Within r²SCAN+rVV10, orthorhombic In2Ca5Sb6 [Pbam] (600 K) is found to have a cubic forces at classical thermal displacements percent of harmonic of 29, a four phonon percent of heat carrying phonons scattering of 14 and a tunnelling percent of conductivity of 25.
anatase-type tin dioxide was studied in r²SCAN+SOC, where its valence spin splitting equals 0.00 meV, its valence spin splitting coefficient α equals 0.00 eV Å, its conduction spin splitting equals 0.00 meV and its conduction spin splitting coefficient α equals 0.00 eV Å.
Within r²SCAN+U, rhombohedral VZr3F15 [R-3c] is found to have a mean Bader basin volume (Zr) of 9.2 Å³, a mean Bader basin volume (V) of 7.9 Å³ and a mean Bader basin volume (F) of 12.8 Å³.
The Mg_Ac defect in monoclinic Ac3Si2S8I [C2/c] (at (0.2, 0.38, 0.68), Wyckoff 8f) was studied in r²SCAN+rVV10 with HSE06 band edges, where its zero phonon line (electron capture at charge 0) equals 2.93 eV, its relaxation energy (electron capture at charge 0) equals 0.91 eV, its mean phonon energy (electron capture at charge 0) equals 36 meV, its lower bound on the Huang Rhys factor (electron capture at charge 0) equals 25.5, its classical barrier to nonradiative capture (electron capture at charge 0) equals 1.13 eV and its emission peak if radiative (electron capture at charge 0) equals 2.02 eV.
Rb6Au2OF [R-3m] was studied in r²SCAN+rVV10, where its colour CIELAB (L*) equals 30, its colour CIELAB (a*) equals 3, its colour CIELAB (b*) equals -9 and its colour CIELAB (C*) equals 9.
Within r²SCAN+rVV10, P63/mmc Zr(0001) on Pnnm CrB4(101) is found to have a work of separation of 4.85 J/m², a shortest distance across of 2.39 Å and a contact potential of -0.935 eV.
monoclinic Nb6O13 [C2/m] was studied in r2SCAN, where its colour CIELAB (L*) equals 51, its colour CIELAB (a*) equals 14, its colour CIELAB (b*) equals 16 and its colour CIELAB (C*) equals 21.
Within r2SCAN, tetragonal ZnCo2Cr [P4/mmm] is found to have a largest spin moment within a sphere of 1.79 μB.
Within vdW-DF3-opt2, orthorhombic ScGdS3 [Pnma] is found to have a formation energy of -2.15 eV per atom.
Within PBEsol, L12 Pt3Fe (P = 7.5 GPa) (remark: not the ground state) is found to have a volume of 14.0 Å³ per atom. Experimentally, Pt3Fe (Pm-3m) at ambient pressure has a volume of 14.42 Å³/atom (diffraction).
AuGaO2 [P63/mmc] (on the lattice of AgGaO2) was studied in PBEsol (remark: without LO-TO splitting), where its highest zone-center phonon equals 691 cm⁻¹.
K2IrO4 [C2/m] was studied in r2SCAN, where its nearest neighbours (Ir–O) equals 1.82 Å and its nearest neighbours (K–O) equals 2.68 Å.